Crystal & Space group & Case & Functional & Remark & Result & experiment \\
\hline
hexagonal C2 Si1 Zr3 & P6$_{3}$/mmc, #194 & - & r2SCAN & - & B$_{0}$ 175 GPa & - \\
rhombohedral NaLu$_{2}$F$_{7}$ (sodium lutetium fluoride) & R$\bar{3}$m, #166 & - & DD-r2SCANH with spin-orbit coupling & - & calculated band gap 12.36 eV & - \\
C12H8AgN2O4 & P2_1/c & - & r2SCAN+rVV10 shifted to the HSE06 gap & - & calculated absorption threshold measured from the band-gap energy 0.01 eV; photon energy hν at the 10 per micron onset of direct absorption 2.30 eV; direct absorption coefficient at 589 nm 0.00 per μm; ideal PCE at 0.5 μm absorber thickness (direct transitions only) 4.7 % & - \\
monoclinic Al$_{2}$O$_{3}$(100) with a rhombohedral NaHoS$_{2}$(0001) overlayer, fit 2 & - & - & r2SCAN+rVV10 & - & W$_{sep}$ 0.325 J/m²; minimum interfacial distance 2.38 Å; interface dipole potential -0.440 eV & - \\
BeTe(001) covered by ScRh$_{3}$ & - & - & r2SCAN with HSE06 band edges & this method failed its lab check & E$_{c}$ − E$_{F}$ at the interface 1.95 eV; E$_{F}$ − E$_{v}$ at the interface 0.46 eV & - \\
tetragonal V$_{4}$Pd$_{5}$Pt$_{4}$ intermetallic & I4/m, #87 & - & r2SCAN & - & net magnetization 0.00 μB/atom & - \\
orthorhombic Ag2 Ge1 Mg1 S4 & Pmn2$_{1}$, #31 & mobile holes (h⁺) & r2SCAN + SOC & - & thermopower at 300 K for a doping level of 1e+18 cm⁻³ 573 uV/K; thermopower at 300 K for a doping level of 1e+19 cm⁻³ 376 uV/K; thermopower at 300 K for a doping level of 1e+20 cm⁻³ 196 uV/K; thermopower at 300 K for a doping level of 1e+21 cm⁻³ 72 uV/K & - \\
monoclinic Sr$_{3}$Ga$_{2}$Ge$_{4}$ (strontium gallium germanide) & C2/m, #12 & - & r2SCAN & - & worst-axis ρ$_{0λ}$ 36.8 ×10⁻¹⁶ Ω m² & - \\
LaSc2Pt4Al & R-3m & - & r2SCAN & - & absorption cross section per unit volume of a small sphere in water from 400 to 700 nm 22 μm²/μm³; absorption cross section per unit volume of a small sphere in water from 700 to 1350 nm 3.2 μm²/μm³ & - \\
cubic ScTaFe$_{2}$ intermetallic & Fm$\bar{3}$m, #225 & - & r2SCAN & - & unscreened Drude plasma frequency ħω_p 3.42 eV; first (lowest) plasmon energy 11.25 eV; solar-weighted absorptance of an optically thick sample 44 %; visible light transmission (VLT) through a 10 nm film 19 %; average imaginary part of the interband relative permittivity (800–2500 nm) 35 & - \\
orthorhombic CsCdNpS$_{3}$ (cesium cadmium neptunium sulfide) & Cmcm, #63 & - & r2SCAN+rVV10 & - & electron effective mass along the a axis 1.0 m_e; electron mass parallel to the c-axis 1.0 m_e; conduction-band effective mass along b 1.8 m_e & - \\
Li2Al2CrSbO8 & Cm & - & r2SCAN+U shifted to the HSE06 gap & - & static index of refraction (electronic only) 1.84; ε$_{inf}$ 3.39; refractive index at 589 nm 1.87; zero-frequency electronic birefringence Δn(0) 0.021; birefringence (λ = 589 nm) 0.023; Abbe number V$_{d}$ 45 & - \\
scheelite-type barium molybdate & - & La replacing Ba & HSE06 & further charges may be stable & transition level ε(0/+) measured from the VBM 4.94 eV; transition level ε(0/+) measured down from the CBM 0.64 eV & - \\
rhombohedral CdSnF$_{6}$ (cadmium tin fluoride) & R$\bar{3}$, #148 & - & PBEsol & doubtful & density 4.714 g/cm3; average nearest-neighbor distance 2.009 Å; a 5.349 Å; c lattice constant 14.72 Å; mean bond length between the Sn site and its 6 nearest neighbours 1.979 Å & a = 5.37, c = 14.47 Å (diffraction) \\
rock salt indium monoselenide & Fm$\bar{3}$m, #225 & (001) face, 11.6 Å film & HSE06 & - & calculated band gap 0.00 eV & bulk InSe (phase not stated): band gap 1.2 eV \\
orthorhombic Ag$_{4}$GaSn intermetallic & Imma, #74 & - & r2SCAN & - & DOS(E$_{F}$) 0.29 per eV per atom & - \\